First-principles data

Within HSE06, CdZn3S3Te [Cm, No. 8] (ε_[100] = -1.5%, uniaxial) is found to have a computed minimum direct band gap of 1.278 eV, an E_strain of 1.177 meV/atom and a σ_uniaxial (tensile > 0) of -1.060 GPa. Within HSE06, CdTe2O5 [C2/c, No. 15] is found to have a computed minimum direct band gap of 3.619 eV. Within HSE06+D3, C18H4F4N4Te4 [P-1, No. 2] is found to have a computed minimum direct band gap of 1.852 eV and a m_h* (harmonic average over directions) of 1.864 m0. Within HSE06, In2CrO6 [I-42m, No. 121] is found to have a computed minimum direct band gap of 3.499 eV. BeCd5S4Se2 [Cm, No. 8] was studied in evGW0@PBEsol, where its computed minimum direct band gap equals 2.046 eV. Within DD-r2SCANH+SOC, Sr2As2O2S3 [C2/m, No. 12] is found to have a computed minimum direct band gap of 2.078 eV. Within DD-PBE0, C18H10Cl2O2S2 [P-1, No. 2] (ε_[100] = +1.5%, uniaxial) is found to have a computed minimum direct band gap of 2.976 eV. Experiment gives unstrained C18H10Cl2O2S2 (P-1) an optical gap of 2.08 eV (295 K, optical spectroscopy). Within r2SCAN, zinc blende beryllium selenide [F-43m, No. 216] ((110) plane strained biaxially by +1.6%, remaining dimensions unchanged) is found to have a computed minimum direct band gap of 4.677 eV. As measured, unstrained BeSe (zincblende, F-43m) has a smallest direct gap of 5.5 eV (direct gap at zone centre). A slab cut parallel to the (001) plane of MgAs2 (with a thickness of about 8 Å) was studied in HSE06, where its computed minimum direct band gap equals 1.738 eV. Within DD-r2SCANH, beta-silicon nitride [P63/m, No. 176] (ε_[0001] = +1%, uniaxial) is found to have a computed minimum direct band gap of 7.058 eV. Measurements on unstrained Si3N4 (cubic spinel, Fd-3m) find a band gap of 4.8 eV (powder, soft X-ray absorption and emission spectroscopy). Sr3SSe2 [P-3m1] was studied in M05, where its computed minimum direct band gap equals 4.912 eV. Within HSE06, Pb3Hg5S8 [P3m1] is found to have a computed minimum direct band gap of 0.917 eV. Au2Hg2Sc2TeS5 [P1, No. 1] was studied in HSE06, where its computed minimum direct band gap equals 2.554 eV. C34H44 [P-1, No. 2] (at 0.5 gigapascals) was studied in HSE06+D3, where its computed minimum direct band gap equals 2.151 eV and its m_h* (harmonic average over directions) equals 6.168 m0. Cd5S3SeTe [Imm2, No. 44] was studied in HSE06, where its computed minimum direct band gap equals 1.368 eV, its Voigt–Reuss–Hill shear modulus equals 17.11 GPa, its Young's modulus (Voigt–Reuss–Hill average) equals 46.32 GPa, its Voigt-Reuss-Hill Poisson ratio ν_VRH equals 0.354, its v_L (polycrystal) equals 3.836 km s⁻¹ and its v_t (polycrystal) equals 1.826 km s⁻¹. Within r2SCAN, GaAlN2 [Pmn21, No. 31] is found to have a computed minimum direct band gap of 3.451 eV.